Calculated properties

| compound | symmetry | method | remark | result | experimental value |
|---|---|---|---|---|---|
| MgNiP4O12 | C2/c | HSE06 hybrid DFT | - | calculated smallest valence-to-conduction band separation at the same k-point 6.10 eV | - |
| half-Heusler RhHfSb | - | HSE06 hybrid DFT | - | calculated smallest valence-to-conduction band separation at the same k-point 2.18 eV; calculated Eg (with SOC) 1.45 eV; calculated minimum direct band gap with spin-orbit coupling 2.15 eV | - |
| orthorhombic MnInO5B | Pnna | r2SCAN+U | - | calculated smallest valence-to-conduction band separation at the same k-point 2.21 eV | - |
| triclinic KCu4P3O12 | P-1 | HSE06 hybrid DFT | - | calculated smallest valence-to-conduction band separation at the same k-point 3.82 eV | - |
| wadsleyite (Mg2SiO4) | Imma | HSE06 hybrid DFT | - | calculated smallest valence-to-conduction band separation at the same k-point 6.64 eV | Mg2SiO4 (forsterite, Pnma): band gap 7.8 eV |
| monoclinic silicon pyrophosphate | C2 | HSE06 hybrid DFT | - | calculated smallest valence-to-conduction band separation at the same k-point 8.17 eV | - |
| hexagonal VAgS2 | P-6m2 | HSE06 hybrid DFT | - | calculated smallest valence-to-conduction band separation at the same k-point 0.58 eV | - |
| orthorhombic Al2ZnSrS5 | Pna2_1 | r2SCAN meta-GGA | - | calculated smallest valence-to-conduction band separation at the same k-point 3.62 eV | - |
| rhombohedral Pr3Ca2As4Br | R-3m | HSE06 hybrid DFT | 4f levels left out | calculated smallest valence-to-conduction band separation at the same k-point 0.83 eV | - |
| orthorhombic UNiKS3 | Cmcm | HSE06 hybrid DFT | - | calculated smallest valence-to-conduction band separation at the same k-point 1.75 eV | - |
| rhombohedral CuCa2O2Br | R-3m | HSE06 hybrid DFT | - | calculated smallest valence-to-conduction band separation at the same k-point 4.25 eV; calculated Eg (with SOC) 4.16 eV | - |
| orthorhombic Ti3GeO8 | C222 | GW (G0W0 from r2SCAN) | - | calculated smallest valence-to-conduction band separation at the same k-point 4.21 eV; quasiparticle residue at the top of the valence band 0.73; quasiparticle weight at the conduction band minimum 0.74; calculated Eg (with SOC) 4.19 eV; calculated minimum direct band gap with spin-orbit coupling 4.21 eV | - |
| tetragonal TlKCl4 | I4_1/a | HSE06 hybrid DFT | - | calculated smallest valence-to-conduction band separation at the same k-point 3.65 eV; calculated Eg (with SOC) 3.64 eV; calculated minimum direct band gap with spin-orbit coupling 3.64 eV | - |
| monoclinic C2H5IN6PbS | P2_1/c | HSE06 hybrid DFT | - | calculated smallest valence-to-conduction band separation at the same k-point 3.90 eV; calculated Eg (with SOC) 3.46 eV; calculated minimum direct band gap with spin-orbit coupling 3.49 eV | - |
| monoclinic VRbTe2 | C2/c | HSE06 hybrid DFT | - | calculated smallest valence-to-conduction band separation at the same k-point 0.76 eV | - |
| cubic Eu3Li3Te2O12 | Ia-3d | HSE06 hybrid DFT | - | calculated smallest valence-to-conduction band separation at the same k-point 3.51 eV | - |
| monoclinic CuNaKBr3 | P2_1/m | HSE06 hybrid DFT | - | calculated smallest valence-to-conduction band separation at the same k-point 3.69 eV; calculated Eg (with SOC) 3.67 eV | - |
| hexagonal W4NiS8 | P6_3mc | r2SCANh | - | calculated smallest valence-to-conduction band separation at the same k-point 1.59 eV; calculated Eg (with SOC) 0.61 eV; ρ 7.81 g/cc; decomposition energy ΔEd (compound minus competing phases) 55 meV/atom | - |
| monoclinic Tc2MnO8 | C2/m | HSE06 hybrid DFT | - | calculated smallest valence-to-conduction band separation at the same k-point 2.58 eV | - |
| CuPd2F6 | P42/mnm | r2SCAN+U | - | calculated smallest valence-to-conduction band separation at the same k-point 1.57 eV | - |
| Tl2CS3 | C2/c | HSEsol | - | calculated smallest valence-to-conduction band separation at the same k-point 2.52 eV; calculated Eg (with SOC) 2.42 eV; ρ 5.65 g/cc; decomposition energy ΔEd (compound minus competing phases) 114 meV/atom | - |
| trigonal ThNaKCl6 | P-31c | HSE06 hybrid DFT | - | calculated smallest valence-to-conduction band separation at the same k-point 6.76 eV; calculated Eg (with SOC) 6.70 eV; calculated minimum direct band gap with spin-orbit coupling 6.70 eV | - |
| C7H12AlBCl6N2 | P21 | HSE06 hybrid DFT | - | calculated smallest valence-to-conduction band separation at the same k-point 3.89 eV; calculated Eg (with SOC) 3.89 eV | - |
| monoclinic strontium molybdate(IV) | C2/m | r2SCAN+U | - | calculated smallest valence-to-conduction band separation at the same k-point 0.89 eV | - |
| monoclinic HfFeLi4O6 | C2 | r2SCAN+U | - | calculated smallest valence-to-conduction band separation at the same k-point 0.73 eV; calculated Eg (with SOC) 0.47 eV | - |
| cubic PtGeSe | P2_13 | HSE06 hybrid DFT | - | calculated smallest valence-to-conduction band separation at the same k-point 1.56 eV; calculated Eg (with SOC) 1.11 eV; calculated minimum direct band gap with spin-orbit coupling 1.55 eV | - |
| alpha-gallium phosphate | P3_121 | HSE06 hybrid DFT | - | calculated smallest valence-to-conduction band separation at the same k-point 6.83 eV | band gap 7.1 eV |
| rhombohedral U3MgK2O11 | R-3c | r2SCAN meta-GGA | - | calculated smallest valence-to-conduction band separation at the same k-point 2.07 eV; calculated Eg (with SOC) 1.54 eV | - |
| tetragonal GeMoO4 | I4_1md | GW (G0W0 from HSE06) | - | calculated smallest valence-to-conduction band separation at the same k-point 1.39 eV; calculated Eg (with SOC) 0.86 eV; separation of the spin-resolved valence band edges Ev↑ and Ev↓ 2.40 eV; absolute energy difference between the majority- and minority-spin CBMs 0.71 eV; quasiparticle residue at the top of the valence band 0.74; quasiparticle weight at the conduction band minimum 0.75 | - |
| orthorhombic CrCuGeS4 | Imma | HSE06 hybrid DFT | - | calculated smallest valence-to-conduction band separation at the same k-point 0.78 eV | - |
| monoclinic BeAs2 | C2/c | HSE06 hybrid DFT | - | calculated smallest valence-to-conduction band separation at the same k-point 1.01 eV; calculated Eg (with SOC) 0.93 eV | - |
| RDP (rubidium dihydrogen phosphate) | I-42d | optB88-vdW | - | calculated smallest valence-to-conduction band separation at the same k-point 5.59 eV | - |